compound	space group	expt.	theory	remark	ΔH_f [eV atom⁻¹]
Mg2Ga2S2Se3	P-3m1	-	r2SCAN+rVV10	-	-1.16
Sc2Au6In	C2/m	-	r²SCAN	-	-0.61
C20H22O6	C2, #5	-	r2SCAN+rVV10	-	-0.25
SnScAuS3	Pnma, #62	-	r²SCAN	-	-1.09
Bi3SbSe3	P21/m, #11	-	r2SCAN+rVV10	-	-0.24
La2TeO5	P21/c	-	r²SCAN	-	-2.75
Rb2CeO3	C2/m	-	r²SCAN	-	-2.56
Ni4La6N6Sb3P	Amm2, #38	-	PBEsol	-	-0.97
Zn4Mg4Se7Te	P3m1, #156	-	PET-OMat-S (machine-learned potential)	-	-0.91
GaIn3Sb4	Pm, #6	-	PET-MAD-S 1.6+D3(BJ) (machine-learned potential)	-	-0.18
AgNaSiF6	Immm, #71	-	r²SCAN	-	-2.79
AgGaPH	P3m1	-	RPA@r2SCAN	-	0.11
Ga4CdSb4S	R3m, #160	-	BLYP+D3	doubtful: it includes the strain energy of another functional's geometry	-0.36
Ga5Al7	C2/m	-	r²SCAN	-	0.09
sigma-phase AlTa2	-	formation enthalpy = -34.2 kJ/mol (298 K, Knudsen effusion mass spectrometry)	r2SCAN+D3	-	-0.30
Ga2RhNiSr	I-4m2, #119	-	r²SCAN	-	-0.57
Nd5Tl3	I4/mcm	-	r²SCAN	-	-0.46
PtHfBa2O6	Fm-3m, #225	-	r²SCAN	-	-2.76
alpha-AlO2H	-	formation enthalpy = -1003 kJ/mol (powder, calorimetry of the decomposition)	rVV10	-	-2.44
Sn12Fe12Mg	P6/mmm, #191	-	r²SCAN	-	0.08
Mg4Na2KCsAs4	I4mm, #107	-	WC	doubtful: it includes the strain energy of another functional's geometry	-0.70
ZnBa3N2O	P4/mmm, #123	-	r²SCAN	-	-1.22
RuSb4	C2221	-	r²SCAN	-	-0.13
SrTlF5	C2/c, #15	-	r²SCAN	-	-3.00
Ga4Ru5W	P4/mmm, #123	-	r²SCAN	-	-0.29
TaK3SeTe3	R3m, #160	-	PBEsol	-	-0.80
InCr2VB4	Pmmm, #47	-	LDA	doubtful: it includes the strain energy of another functional's geometry	-0.47
KTb(C2O4)(SO4)·H2O	P21/c	-	r2SCAN+rVV10	-	-1.93
ReGd2C2	Pnma, #62	-	r²SCAN	-	-0.47
Au5Cr	Pm, #6	-	PBEsol	-	0.07
6H-IrSrO3	C2/c, #15	-	r²SCAN	-	-1.81
Sn2In2Mg3	C2/m, #12	-	r²SCAN	-	-0.08